Calculations on B1 ZrC ((001)-plane biaxial strain: +1.5%) with DFT-LDA yield an atomic volume of 12.7 A^3/atom. In experiments on unstrained ZrC (Fm-3m), the volume is 12.98 Å³/atom (298 K, diffraction).

With r²SCAN, we obtain for monoclinic Li5InB4 [P2/m, no. 10] an atomic volume of 13.0 A^3/atom.

With r²SCAN, we obtain for tetragonal CuZn2AlS4 [I-4, no. 82] an atomic volume of 18.9 A^3/atom.

Calculations on SrCuAg [Imm2] with r²SCAN yield an atomic volume of 23.1 A^3/atom.

With r²SCAN+rVV10, we obtain for triclinic K4PdP2S8 [P-1, no. 2] an atomic volume of 25.3 A^3/atom.

With HSE06+D3, we obtain for monoclinic NbO2I [P2_1/m, no. 11] an atomic volume of 18.5 A^3/atom.

With r²SCAN, we obtain for orthorhombic Ba2BiSbAs [Imm2, no. 44] an atomic volume of 34.7 A^3/atom.

Calculations on TaPt2Ga [Fm-3m] with DFT-LDA yield an atomic volume of 15.4 A^3/atom.

With PET-OMAD-S (machine-learned potential), we obtain for trigonal ordered Sc0.5Ga0.5N [P3m1, no. 156] an atomic volume of 12.8 A^3/atom.

With GGA-PBEsol, we obtain for hcp Ag [P63/mmc] (-0.5% biaxial strain in the (0001) plane) an atomic volume of 16.6 A^3/atom. In experiments on unstrained Ag (P63/mmc), the volume is 17.81 Å³/atom (diffraction).

With GGA-PBE, we obtain for tetragonal Rb2FeF6 [I4/mmm, no. 139] an atomic volume of 18.6 A^3/atom.

Calculations on monoclinic LiBC2 [C2, no. 5] with r²SCAN yield an atomic volume of 8.2 A^3/atom.

With GGA-PBEsol, we obtain for B1 CdSe an atomic volume of 22.3 A^3/atom. In experiments on CdSe (P63mc), the volume is 28.05 Å³/atom (diffraction).

With GGA-PBEsol, we obtain for rock-salt InN [Fm-3m] an atomic volume of 12.6 A^3/atom. When InN (P63mc) is measured, the volume is 15.39 Å³/atom (diffraction).

With GGA-PBE, we obtain for trigonal CV2 [P-3m1, no. 164] an atomic volume of 10.9 A^3/atom. In the lab, CV2 (Pbcn) shows a volume of 10.99 Å³/atom (diffraction).

With PET-MAD-S 1.6 (machine-learned potential), we obtain for MgCNi3 [Pm-3m] an atomic volume of 10.8 A^3/atom.